DFT results

Au₃PdLa₂Si₄ (P-4m2, No. 115); r²SCAN; D_calc 9.32 g/cm³
(11-20)-oriented NiPdCo₄ surface (P-6m2, No. 187), slab thickness = 6.3 Å; PBEsol; average nearest-neighbor distance 2.384 Å; slab thickness between the outermost nuclei 5.582 Å; minimum nearest-neighbour distance 2.328 Å
delafossite silver aluminate (R-3m, No. 166); r²SCAN; volume per atom 11.0 Å³/atom; vs lab value: AgAlO2 (P63/mmc): volume = 11.09 Å³/atom (diffraction)
GaCo₂Nb₂Sb (I-42d, No. 122); r²SCAN; rms thermal displacement of Nb atoms parallel to c at 298 K 0.058 Å; r.m.s. amplitude of thermal vibration of Nb transverse to the c-axis at T = 298 K 0.058 Å; rms thermal displacement of Co atoms parallel to c at 298 K 0.060 Å; r.m.s. amplitude of thermal vibration of Co transverse to the c-axis at T = 298 K 0.059 Å; rms thermal displacement of Ga atoms parallel to c at 298 K 0.064 Å; r.m.s. amplitude of thermal vibration of Ga transverse to the c-axis at T = 298 K 0.068 Å
CrW2O6 (P3); r2SCAN+U; average Bader charge of Cr 1.87 e; average Bader charge of W 2.74 e; average Bader charge of O -1.22 e
Ru₅NbZr₂Si₂ (P4/mbm, No. 127); r²SCAN; nearest-neighbour bond length d(Ru–Si) 2.37 Å; nearest-neighbour bond length d(Nb–Ru) 2.70 Å; nearest-neighbour bond length d(Zr–Si) 2.77 Å
MgZr2Ir3 (P4/mmm), (110) surface, 9.3 Å film; PBEsol; surface formation energy 1.66 J m⁻²
C15H15NO8 (P-1), N vacancy; r2SCAN+rVV10 with HSE06 band edges; (0/−1) thermodynamic transition level above the valence band edge 2.92 eV; (0/−1) thermodynamic transition level below the conduction band edge 0.35 eV
KRb₅Te₃ (C2/c, No. 15); r2SCAN+rVV10; calculated lowest direct bandgap 2.25 eV; calculated band gap with SOC 2.06 eV
PdNb₂Se₂S₄ (C2/m, No. 12), electrons in the conduction band; r2SCAN + SOC (remark: The undoped crystal's own electrons and holes change the coefficient by 10 μV/K or more up to 10²¹ per cm³ at 300 K, up to 10²¹ at 600 K and up to 10²¹ at 900 K, and the second set's often at heavier doping and lower temperature too. Those values hang on the overlap, and on giving electrons and holes the same relaxation time. r2SCAN can close a real gap); thermoelectric power at 300 K and a carrier density of 1e+19 cm⁻³ -6 μV K⁻¹; thermoelectric power at 300 K and a carrier density of 1e+20 cm⁻³ -5 μV K⁻¹; thermoelectric power at 300 K and a carrier density of 1e+21 cm⁻³ -1 μV K⁻¹
TaNb5 (Cmmm); MACE-MPA-0 (machine-learned potential); lowest zone-centre optic mode frequency (negative when imaginary) 103.5 cm-1
Ag4Au5 (I4/mmm); r²SCAN; resistivity–mean free path product along the worst axis 11.8 ×10⁻¹⁶ Ω m²